Computed values

* orthorhombic Ta4Cu3O12 [No. 71]: HSE net spin moment 0.05 μB/atom
* CsNaCd2 [R3m]: vdW-DF3-opt2 net spin moment 0.00 μB/atom
* PtNi6Au [P4/mmm], -2.25% biaxial strain in the (001) plane, other dimensions held: r²SCAN net spin moment 0.59 μB/atom
* tetragonal SnV2Ta [No. 123]: r²SCAN net spin moment 0.00 μB/atom
* ZrNbB2S [P3m1]: r²SCAN net spin moment 0.00 μB/atom
* orthorhombic PdNiF4 [No. 30]: r²SCAN+U net spin moment 0.00 μB/atom
* orthorhombic UAgKTe3 [No. 63]: r²SCAN+rVV10 net spin moment 0.00 μB/atom
* monoclinic Rh3Ir4Fe [No. 12]: GGA-PBEsol net spin moment 0.35 μB/atom
* monoclinic TaUCe2N6 [No. 14]: r²SCAN net spin moment 0.10 μB/atom
* trigonal Pd9V2Ta [No. 164]: AM05 net spin moment 0.30 μB/atom
* hexagonal Np5Ge4 [No. 193]: r²SCAN net spin moment 2.41 μB/atom
* monoclinic ZnAg2GeTeS3 [No. 8]: r²SCAN+rVV10 net spin moment 0.00 μB/atom
* AgNi2AlO4 [I-42m], +2.4% biaxial strain in the (110) plane, other dimensions held: GGA-PBEsol net spin moment 0.50 μB/atom
* cubic NbMnSr2O6 [No. 225]: GGA-PBEsol net spin moment 0.20 μB/atom
* ScFeRu4Ga2 [P4/mmm]: r²SCAN net spin moment 0.00 μB/atom
* hexagonal Fe6TiSi6 [No. 191]: r²SCAN net spin moment 0.02 μB/atom
* orthorhombic SnHgBaS4 [No. 40]: HSE net spin moment 0.00 μB/atom
* tetragonal Al4NiCo3 [No. 123]: r²SCAN net spin moment 0.00 μB/atom
* Ba2CoWO6 [Fm-3m]: B3LYP net spin moment 0.30 μB/atom [measured: saturation moment per atom = 0.21 μB (in a saturating field, 1.6 K, pulsed-field magnetization)]
* InRuO4 [P21/c]: r²SCAN net spin moment 0.00 μB/atom
* rhombohedral NiKP3O9 [No. 146]: r²SCAN+U net spin moment 0.14 μB/atom
* rhombohedral Bi3CaO6 [No. 148]: r²SCAN net spin moment 0.00 μB/atom
* trigonal ferric arsenate [No. 152]: r²SCAN+rVV10 net spin moment 0.00 μB/atom
* orthorhombic Ga3In2As3S3 [No. 25]: HSE net spin moment 0.00 μB/atom
* PbSnS2 [P21/c]: r²SCAN+rVV10 net spin moment 0.00 μB/atom
* MoRu4Co3 [Cmm2], at 4.5 GPa: GGA-PBEsol net spin moment 0.14 μB/atom
* MgTi4Co5 [P4/mmm]: r²SCAN (remark: the magnetic order is undecided) net spin moment 0.33 μB/atom
* Ba2MgMoO6 [Fm-3m]: r²SCAN+U net spin moment 0.00 μB/atom
* orthorhombic V2SrO5 [No. 59]: r²SCAN+U net spin moment 0.00 μB/atom
* monoclinic Sc2Y2CBr4Cl [No. 12]: r²SCAN+rVV10 net spin moment 0.04 μB/atom
* PbZrO3 [Pbam]: r²SCANh net spin moment 0.00 μB/atom
* Ca2TaMoO6 [P21/m]: r²SCAN+U net spin moment 0.00 μB/atom